| crystal | symmetry | case | method | remark | result | expt. |
|---|---|---|---|---|---|---|
| tetragonal PtLaCa | P4/mmm | - | DFT-r2SCAN | - | electrons per atom (filled shells, La 5d) 2.3; band centre from the Fermi level (filled shells, La 5d) -2.36 eV; electrons per atom (filled shells, La 4f) 0.2; band centre from the Fermi level (filled shells, La 4f) -2.56 eV; electrons per atom (filled shells, Pt 5d) 9.1; band centre from the Fermi level (filled shells, Pt 5d) -3.63 eV | - |
| monoclinic GaAuS2 | Cc | evaluated at temperature T = 300 K | DFT-r2SCAN | - | median speed (heat carriers along the best direction) 1.5 km/s; median lifetime (heat carriers along the best direction) 39 ps | - |
| tetragonal CuCsGeSe3 | P4cc | - | DFT-HSE06 | - | calculated band gap 2.26 eV | - |
| rhombohedral SnCr2ZnO6 | R3 | - | r2SCAN+U and HSE06 | signs depend on the cell's orientation | piezoelectric strain coefficient (d11) 0.6 pC/N; piezoelectric strain coefficient (d14) -0.9 pC/N; piezoelectric strain coefficient (d15) -2.9 pC/N; piezoelectric strain coefficient (d22) -1.3 pC/N; piezoelectric strain coefficient (d31) -1.5 pC/N; piezoelectric strain coefficient (d33) 3.6 pC/N | - |
| tetragonal AlPdNi | P4/nbm | superlattice with 2/2 periodicity | vdW-DF-C09 | - | density of states within about 0.4 eV of the Fermi level 0.573 states/eV per atom | - |
| Ca3Fe2N4 | Imm2 | - | DFT-r2SCAN | - | mean on site force constant (Ca) 107 N/m; mean on site force constant (Fe) 414 N/m; mean on site force constant (N) 218 N/m | - |
| MgHfAg4 | Cmmm | - | DFT-PBEsol | - | density of states within about 0.2 eV of the Fermi level 0.406 states/eV per atom; shear modulus (Hill average) 34.93 GPa; Young's modulus (Hill average) 95.04 GPa; Poisson's ratio (Hill average) 0.360; longitudinal speed of sound in a polycrystal 4.000 km/s; transverse speed of sound in a polycrystal 1.868 km/s | - |
| tetragonal Yb2Rb2SbAs | P4mm | - | r2SCAN+rVV10 | - | formation energy -0.95 eV per atom | - |
| cubic GaMoCo2 | Fm-3m | - | DFT-r2SCAN | - | plasma frequency 3.62 eV; rms Fermi velocity 3.03 ×10⁵ m/s; resistivity times mean free path 13.0 ×10⁻¹⁶ Ω m²; spin polarisation of current 94 % | - |
| monoclinic ZnCr3O13P3 | P21/m | - | r2SCAN+U | - | volume 11.6 Å³ per atom | - |
| Ti2Zr2N | P4/mmm | - | DFT-r2SCAN | - | volume 16.4 Å³ per atom | - |
| spinel Al5CuS8 | - | - | DFT-HSE06 | - | calculated least direct gap 2.51 eV | - |
| skutterudite IrAs3 | - | As-site Se | r2SCAN with HSE06 band edges | further charges may be stable | transition level above valence band (+1/-1) 0.12 eV; transition level below conduction band (+1/-1) 0.63 eV | - |
| ZnAlCrS4 | Imma | - | r2SCAN+SOC | - | magnetic anisotropy constant 0.039 MJ/m³; magnetic anisotropy energy 0.030 meV per magnetic atom | - |
| tetragonal Mg3SrSiN4 | I41/a | - | DFT-HSE06 | - | electronic permittivity 4.50; refractive index 2.12; birefringence 0.053; reflectance below the gap 0.129; electronic polarisability 14.4 Å³ per formula unit | - |
| monoclinic NiP4 | C2/m | - | DFT-r2SCAN | - | colour CIELAB (L*) 72; colour CIELAB (a*) 1; colour CIELAB (b*) 5; colour CIELAB (C*) 5 | - |
| orthorhombic AlNb3Zr2GeSi2 | Pnma | - | DFT-r2SCAN | - | density 6.59 g/cm³; energy above competing phases 21 meV/atom; cohesive energy 6.05 eV/atom; states at Fermi level 0.26 per eV per atom | - |
| monoclinic PaCa2Li3Se6 | C2/m | - | DFT-r2SCAN | - | energy above hull 0.0 meV/atom; cohesive energy 4.33 eV/atom; density 4.70 g/cm³; formation energy with spin-orbit coupling -1.798 eV/atom | - |
| Y5Rh2In | I4/mcm | - | DFT-r2SCAN | - | magnetisation 0.035 T; spin polarisation at Fermi level 3 % | - |
| α-MnTe2O5 | - | - | r2SCAN+U | - | electron density of states mass 0.71 m_e; effective density of conduction states at 300 K 1.5e+19 per cm³; distance to the next conduction band of its spin 0.54 eV; hole mass 44 m_e; hole density of states mass 12 m_e; effective density of valence states at 300 K 1.1e+21 per cm³ | - |
| rhombohedral Pd4SrO8 | R-3m | - | DFT-r2SCAN | - | energy above hull 70 meV/atom; cohesive energy 4.02 eV/atom; density 5.37 g/cm³ | - |
| rhombohedral Pt3CuO8 | R-3m | evaluated at temperature T = 300 K | r2SCAN+rVV10 | metallic, and in good metals electrons carry most of the heat; the lattice part leaves out scattering by electrons, so may be too high | lattice thermal conductivity within one 100 nm grain (a) 28 W/(m K); lattice thermal conductivity within one 100 nm grain (b) 28 W/(m K); lattice thermal conductivity within one 100 nm grain (c) 1.9 W/(m K) | - |
| orthorhombic Ta3Si | Pnma | - | DFT-r2SCAN | - | states at the Fermi level 0.37 per eV per atom | - |
| tetragonal YOF | P4/nmm | - | TASK | - | calculated band gap 6.90 eV | YOF (R-3m): band gap = 7.2 eV (powder) |
| orthorhombic Cu4BiNa2O8 | Ibam | (101) surface plane, slab: large | DFT-r2SCAN | - | adsorption energy of O by r2SCAN 3.17 eV; adsorption energy of OOH by r2SCAN 3.78 eV; adsorption energy of O less that of OOH by r2SCAN -0.60 eV | - |
| Mn2GaC | P63/mmc | on the lattice of Mo2GaC | DFT-r2SCAN | - | density of states within about 0.2 eV of the Fermi level 0.409 states/eV per atom; spin polarisation near the Fermi level 10.64 %; largest spin moment on one atom 2.962 μB | Mn2GaC (P63/mmc): ordered moment = 1.51 μB (film, 150 nm, for Mn, 300 K, neutron diffraction) |
| CoSi | Pnma | - | DFT-r2SCAN | - | elastic constant (C11) 405 GPa; elastic constant (C12) 121 GPa; elastic constant (C13) 136 GPa; elastic constant (C22) 248 GPa; elastic constant (C23) 126 GPa; elastic constant (C33) 372 GPa | - |
| paraelectric SbSI | Pnma | - | r2SCAN+D4 | - | isotropic shear modulus 10.7 GPa; isotropic Young's modulus 27.0 GPa; isotropic Poisson's ratio 0.260; elastic constant C11 27.4 GPa; elastic constant C12 8.5 GPa; elastic constant C13 8.1 GPa | - |
| In7RhGeO8 | F-43m | - | DFT-r2SCAN | - | highest phonon frequency 712 cm-1; mean phonon frequency 279 cm-1; Debye temperature of the mean phonon frequency 535 K; widest phonon gap 159 cm-1; zero point energy 51.9 meV/atom; isochoric specific heat at 298 K 0.320 J/(g K) | - |
| Hf2Zr2Mn6InGa | P-3m1 | - | r2SCAN+DMFT at 600 K with a fixed double counting, paramagnetic | - | paramagnet's gap by DMFT 0.0 eV; lasting local moment by DMFT 1.80 μB | - |
| trigonal MgBaO2 | P3121 | - | AMSET without the carriers' screening of phonons (r2SCAN's bands fitted to HSE06's, with spin-orbit coupling) | - | mobility of electrons at 900 K by AMSET 5 cm²/(V s); peak power factor with electrons at 900 K by AMSET 1.9 μW/(cm K²); Seebeck coefficient with 10¹⁹ electrons per cm³ at 900 K by AMSET -327 μV/K; peak figure of merit with electrons at 900 K for an assumed lattice 0.15; mobility of electrons at 900 K by AMSET along the second-best axis 5 cm²/(V s); rate at which polar phonons scatter electrons in the pure crystal at 900 K 642.1 per ps | - |
| orthorhombic ordered Mg0.75Hg0.25O | Cmmm | Mg-site Li, defect at 4f (0.25, 0.25, 0.5), referenced to the host's decomposition phases | r2SCAN with HSE06 band edges | further charges may be stable | formation energy with Fermi level at valence band top (charge +1) 1.16 eV; formation energy with Fermi level at valence band top (charge -1) 0.85 eV | - |